crystal; symmetry; system; theory; remark; result; measured
Ga2Si2O7; C2/m; -; r2SCAN; without LO-TO splitting; highest Γ-point phonon frequency 1234 cm^-1; -
Sc6MnZn5; No. 71; -; r2SCAN; -; magnetization M 0.2 μ_B/atom; -
Cu2ZrTe3 (100) surface; No. 12; -; r2SCAN+rVV10; -; surface energy per unit area 0.4 J m⁻²; -
SnAt2; No. 186; two-dimensional crystal, 2-layer; N12-SX; -; me* 0.18 mₑ; -
K2Ge(IO3)6; No. 148; Ba at the K position, μi fixed by the host's decomposition phases; r2SCAN with HSE06 band edges; further charges may be stable; ΔHf (EF = E_VBM + Eg/2) 0.75 eV; -
LuTaO4; No. 88; -; HSE06; -; "high-frequency dielectric constant 4.14; optical index n 2.04; birefringence magnitude 0.048; reflectance in the transparent region below the gap 0.116; electronic polarizability αe 8.69 Å³ per formula unit"; LuTaO4 (M'-type fergusonite, P2/a, P2/c): electronic permittivity = 4.18 (ceramic, 300 K, infrared reflectivity fit)
Y2Ir2Cu; No. 71; -; PBEsol + spin-orbit coupling; -; "a-axis plasma energy 3.5 eV; plasma frequency along the b axis 3.5 eV; ħω_p,c 3.5 eV"; -
Nb2FePtSn2; I-42d; -; r2SCAN; signs depend on the cell's orientation; "piezoelectric coefficient e14 1.55 C/m²; piezoelectric coefficient e36 2.10 C/m²"; -
β-PbO; -; -; r2SCAN+rVV10; -; "density 9.64 g/cm^3; energy above the convex hull of competing phases -193 meV per atom; atomization energy per atom 4.24 eV atom⁻¹"; density = 9.6 g/cm³ (β, orthorhombic (massicot)), cohesive energy = 3.4134 eV per atom (yellow, 0 K)
Cs3RbV2O7; No. 12; -; r2SCAN; -; "conduction-band density-of-states effective mass 9.7 mₑ; effective conduction band density of states (300 K) 7.6e+20 cm⁻³; energy offset of the second conduction band from the first 0.00 eV; hole mass 13 mₑ; valence-band density-of-states effective mass 14 mₑ; Nv at 300 K 1.3e+21 cm⁻³"; -
AgCuAl2Se4 (102) surface; No. 121; Se-terminated, with AgCuAl2Se2 beneath, from the bulk band edges; r2SCAN; -; surface EA 4.2 eV; -
Ta2V3Ni; No. 166; -; PBEsol; -; "density of electronic states g(E) within roughly 0.2 eV on either side of the Fermi level 1.117 states/eV per atom; polycrystalline shear modulus in the Voigt-Reuss-Hill approximation 91.01 GPa; E_VRH 239.8 GPa; elastic constant C11 328.1 GPa; elastic constant C12 158.8 GPa; elastic constant C13 153.2 GPa"; -
CdI2-type RhTe2; -; -; PBEsol + spin-orbit coupling; -; "resistivity at 300 K with current parallel to a 23 μΩ cm; ρc(300 K) 42 μΩ cm"; -
MgHf2Zr; No. 99; -; r2SCAN-L; -; calculated VBM–CBM gap 0.0 eV; -
Hg2Zn4TeSSe4; No. 5; shear strain of +1.2% between the [100] and [010] directions; HSE06; -; "calculated smallest direct gap 1.273 eV; elastic strain energy 0.375 meV per atom; shearing stress 0.393 GPa"; -
CaAgScS3; P21/m; -; r2SCAN; -; "conduction-band density-of-states effective mass 0.75 mₑ; effective conduction band density of states (300 K) 1.6e+19 cm⁻³; energy offset of the second conduction band from the first 0.26 eV; hole mass 0.62 mₑ; valence-band density-of-states effective mass 0.87 mₑ; Nv at 300 K 2e+19 cm⁻³"; -